Calculated properties

| compound | symmetry | case | functional | remark | result | expt. |
|---|---|---|---|---|---|---|
| La2NiCu3 | Pmm2 | - | r²SCAN | - | mass density 7.21 g cm⁻³; decomposition energy ΔEd (compound minus competing phases) 6 meV per atom; cohesive energy per atom 4.24 eV/atom; N(EF) 0.75 per eV per atom | - |
| tetragonal CaMg8Pd4 | I4/mmm | - | r²SCAN | - | free-carrier plasma frequency 5.41 eV; Fermi velocity vF (rms) 7.37 ×10⁵ m/s; bulk resistivity × electron mean free path 13.1 ×10⁻¹⁶ Ω m²; plasma frequency along the direction where it is lowest 4.24 eV; Drude plasma energy (maximum over directions) 5.91 eV; best-axis ρλ 11.2 ×10⁻¹⁶ Ω m² | - |
| P-3m1 HfS2(0001) on Pnma GeS(100) | - | - | r2SCAN+rVV10 with HSE06 band edges | - | valence band offset ΔEv (positive if lower in GeS) -1.25 eV; conduction band offset ΔEc (positive if lower in GeS) -1.09 eV | - |
| orthorhombic CeY2NpO8 | Pmmm | - | r2SCAN+U | - | calculated bandgap energy 0.9 eV | - |
| BaSrGa6AlIn | Imm2 | +2% biaxial strain in the (010) plane, other dimensions held | PBEsol | - | average in-plane normal stress (+ tensile, − compressive) 2.217 GPa | - |
| K4Tb3TmSe8 | R-3m | - | r2SCAN+rVV10 | 4f levels left out | calculated bandgap energy 2.2 eV | - |
| tetragonal Ca5Ga | P4/mmm | - | r²SCAN | - | electric field gradient (EFG) Vzz at gallium nuclei -2.51 ×10²¹ V/m²; (Vxx − Vyy)/Vzz at the Ga site 0.00; magnitude of the Ga quadrupole coupling constant 10.4 MHz; highest NQR transition frequency for Ga 5.18 MHz | - |
| monoclinic ScVO4 (scandium orthovanadate) | P2/c | - | r²SCAN | without LO-TO splitting | maximum zone-center phonon frequency (no LO-TO splitting) 864 cm-1 | ScVO4 (I41/a): highest zone-centre phonon = 826.1 cm⁻¹ (powder, Raman) |
| Nb14MoPd | P4/mmm | - | r²SCAN | - | avg. Bader vol. (Nb) 17.3 Å3; avg. Bader vol. (Mo) 19.1 Å3; avg. Bader vol. (Pd) 20.7 Å3 | - |
| NiPt3Si4 | P21/m | (001) surface, ending in Si over Pt, Pt, Si, Si and Ni | r²SCAN | - | surface energy 1.4 J/m^2 | - |
| Na4HgAs2 | R-3m | at 300 K | r2SCAN+rVV10 | - | frequency ω at which the normalized cumulative κL reaches 50% 30 cm-1; frequency ω at which the normalized cumulative κL reaches 90% 93 cm-1 | - |
| cubic ZnO2 (zinc dioxide) | Pa-3 | point defect V_Zn, equilibrated with the crystal's decomposition phases | r2SCAN with HSE06 band edges | - | E_f(q = -2, EF = E_VBM) 3.83 eV | - |